DFT results

At the a learned potential, at 300 K with vibrations, on a structure that the potential relaxed and DFT didn't level, LaTcSi2 (Cmcm) shows a V(300 K) from an ML potential including phonons of 19.36 Å3/atom. Experimentally, BaCu4S3 (Cmcm) has a volume of 18.24 Å³/atom (diffraction). According to a learned potential, at 300 K with vibrations, on a structure that the potential relaxed and DFT didn't, β-BaCu4S3 has a V(300 K) from an ML potential including phonons of 18.16 Å3/atom. At the a learned potential, at 300 K with vibrations, on a structure that the potential relaxed and DFT didn't level, the Ir-In-Pb compound Ir3In3Pb4 (Im-3m) shows a V(300 K) from an ML potential including phonons of 22.04 Å3/atom. Experiment gives Zr2Co (I4/mcm) a volume of 18.62 Å³/atom (diffraction). At the a learned potential, at 300 K with vibrations, on a structure that the potential relaxed and DFT didn't level, the Zr-Co compound Zr2Co (I4/mcm) shows a V(300 K) from an ML potential including phonons of 18.37 Å3/atom.